R-3m NaHF2(01-12)/R-3c Al2O3(01-12) by r2SCAN+rVV10 => work of separation 1.11 J m⁻², shortest interfacial contact distance 1.90 Å, interface dipole barrier -2.73 eV
Ca2MgSn3Te6 (P-3m1), (0001) surface by r2SCAN+rVV10 => γ_surf 0.42 J m⁻²
InO6ScW (P-31c, no. 163) by DFT (r2SCAN) => effective mass of electrons 1.20 m₀
NaPZn (P4/nmm, no. 129) by DFT (r2SCAN) => Pugh's ratio B/G 1.64, longitudinal speed of sound 5.02 km s⁻¹, sound velocity v_T (shear mode) 2.91 km s⁻¹, Debye velocity 3.23 km s⁻¹, Debye temperature θ_D 363 K, minimum lattice thermal conductivity 0.86 W/m·K
As2CaCrNi (I-4m2, no. 119), moments aligned in the same direction by DFT (LDA) => net spin moment 0.21 μB per atom
R-3 MgTiO3(0001) on R-3m La2GeI2(0001) by r2SCAN+rVV10 => work of separation 0.280 J m⁻², shortest interfacial contact distance 3.21 Å, interface dipole barrier 0.371 eV
CuInS5Zn3 (P1, no. 1), S monovacancy (VS), 1a site at x = 0.37, y = 0.2, z = 0.4, growth conditions giving the lowest defect formation energy by r2SCAN with HSE06 band edges (remark: further charges may be stable) => ΔE_f(q = +2) with the Fermi energy at the VBM 0.48 eV, ΔE_f(q = +1) with the Fermi energy at the VBM 1.89 eV, ΔE_f(q = 0) with the Fermi energy at the VBM 2.48 eV
C2NV8 (C2/m, no. 12) by DFT (r2SCAN) => mean ε2 over 800–2500 nm (interband only, no Drude term) 46
melt-quenched amorphous Si0.87Al0.13O1.766N0.113 by r2SCAN+rVV10 (remark: a learned potential made the glass) => Cahill-Pohl minimum thermal conductivity at 300 K 1.1 W/m·K, Cahill-Pohl minimum thermal conductivity at high temperature 1.3 W/m·K, longitudinal wave velocity 6.31 km s⁻¹, transverse acoustic velocity 3.72 km s⁻¹
ErRbTe4 (P4/nbm, no. 125) by DFT (r2SCAN) => compression modulus 29 GPa
β-Ga2O3 by DFT (PBEsol) => lowest zone-center optical phonon frequency (negative if imaginary) 106.0 cm⁻¹, average lattice thermal conductivity at 300 K 16.56 W/m·K, mean phonon thermal conductivity κ_ph at 300 K, excluding phonon-isotope scattering 16.72 W/m·K [experiment: thermal conductivity 21 W/(m K) (β)]
H2HfS2 (C2/m, no. 12), at the lattice parameters of HfH2Se2 by rev-vdW-DF2 => compression modulus 11 GPa
Pb2MgPuO6 (P21/c) by r2SCAN+U => average Bader volume of Pb 20.5 Å^3, average Bader volume of Mg 4.8 Å^3, average Bader volume of Pu 13.5 Å^3, average Bader volume of O 13.6 Å^3
AcClHI (R3m, no. 160) by rVV10 => volume 28.6 Å^3/atom
MgN2V (P2/c, no. 13) by DFT (r2SCAN) => effective mass of electrons 1.10 m₀
Fe2Ni (Immm, no. 71), biaxially strained by +1% in the (010) plane by DFT (PBEsol) => volume 11.1 Å^3/atom
AuCuNi2(110) surface (P4mm, no. 99), film thickness 5.7 Å by HSEsol => near-Fermi-level density of states (DOS, window half-width ≈ 0.2 eV) 0.249 states/eV per atom, spin polarisation in the vicinity of the Fermi level -1.00 %, largest atomic spin magnetic moment 1.016 μB
CoMg3Rh2Sn3 (P-62m, no. 189) by r2SCAN + SOC => magnetization due to electron spin 0.06 T
Pb16HgZr15O48 (P1), (101) surface by DFT (r2SCAN) (remark: perhaps lowered by a distortion) => γ_surf 0.85 J m⁻²
C3Mg2 (C2/m, no. 12), C monovacancy (VC), 2a (0, 0, 0) by r2SCAN with HSE06 band edges (remark: further charges may be stable) => (-1/-2) thermodynamic transition level above the valence band edge 1.91 eV, (-1/-2) thermodynamic transition level below the conduction band edge 0.39 eV
LaRh5As2 (Immm) by DFT (r2SCAN) => lanthanum electric field gradient (V_zz) 4.98 ×10²¹ V/m², EFG asymmetry parameter η at the La site 0.38, size of the La NMR quadrupolar coupling C_Q 24.8 MHz, highest zero-field quadrupole resonance frequency of the La nuclei 5.24 MHz, arsenic electric field gradient (V_zz) 10.3 ×10²¹ V/m², EFG asymmetry parameter η at the As site 0.05
MnFe4 (I4/m) by DFT (r2SCAN) => imaginary part of the dielectric constant due to interband transitions at 3 eV 15, imaginary part of the dielectric constant due to interband transitions at 5 eV 6.4
Cs3Po3Sc (C2/m, no. 12) by r2SCAN+rVV10 => Cs 5p orbital occupancy per atom 6.0, band center ε_5p − E_VBM of occupied Cs states -8.56 eV, Sc 3d orbital occupancy per atom 1.7, band center ε_3d − E_VBM of occupied Sc states -0.96 eV, Po 6p orbital occupancy per atom 5.0, band center ε_6p − E_VBM of occupied Po states -0.91 eV
FeNa4O3 (Cc, no. 9) by r2SCAN+U => max. phonon frequency 633 cm⁻¹, highest LO phonon frequency at Γ 633 cm⁻¹, mean vibrational frequency 262 cm⁻¹, Debye temperature from the mean lattice vibrational frequency 502 K, largest gap in the phonon spectrum 123 cm⁻¹, zero-point energy 48.7 meV atom⁻¹
cubic GeMg2 by DFT (LDA) (remark: doubtful: the gap is so narrow that the bands may be crossed or inverted) => calculated band gap 0.09 eV [experiment: band gap 0.54 eV (polycrystal)]
Nb5TaW2 (I4/mmm, no. 139) by DFT (r2SCAN) => tungsten electric field gradient (V_zz) -2.40 ×10²¹ V/m², EFG asymmetry parameter η at the W site 0.00
MgS4Zn3 (I-42m, no. 121), p-type conduction by HSE06 + SOC => thermoelectric power (TEP) at 900 K with doping of 1e+18 per cubic centimetre 758 uV/K, thermoelectric power (TEP) at 900 K with doping of 1e+19 per cubic centimetre 560 uV/K, thermoelectric power (TEP) at 900 K with doping of 1e+20 per cubic centimetre 363 uV/K, thermoelectric power (TEP) at 900 K with doping of 1e+21 per cubic centimetre 178 uV/K
La2Ni3CuSi4 (P-4m2) by DFT (r2SCAN) => Ni–Si nearest-neighbor distance 2.35 Å, Cu–Si nearest-neighbor distance 2.40 Å, La–Si nearest-neighbor distance 3.13 Å
Fe2LiO8Rh3 (P4_332, no. 212), temperature: 300, grain: 50 by Boltzmann equation in r2SCAN+U (remark: without scattering by spins) => κ_l,avg (300 K, phonon BTE, r2SCAN+U) 23.87 W/m·K, lattice thermal conductivity along the least conductive direction at 300 K (BTE, r2SCAN+U) 23.87 W/m·K, lattice thermal conductivity anisotropy κ_max/κ_min at 300 K (r2SCAN+U, BTE) 1.00, r2SCAN+U direction-averaged lattice thermal conductivity κ_L for 50 nm grains at 300 K 5.6 W/m·K
CClN (Pmmn, no. 59), at p = 6 GPa by HSE06+D3 => volume 15.2 Å^3/atom [experiment: CClN (Pmmn) at ambient pressure: volume 21.63 Å³/atom (diffraction)]
Pt5Ta4Zn(101) surface (P4/mmm, no. 123), film thickness 11.1 Å by r2SCAN+SOC (remark: doubtful: it includes the strain energy of another functional's geometry) => γ_surf 2.64 J m⁻²
Ca2LaS4Sc (P2/m, no. 10) by DFT (r2SCAN) => S 3p-band center vs. E_F (occupied states) -4.74 eV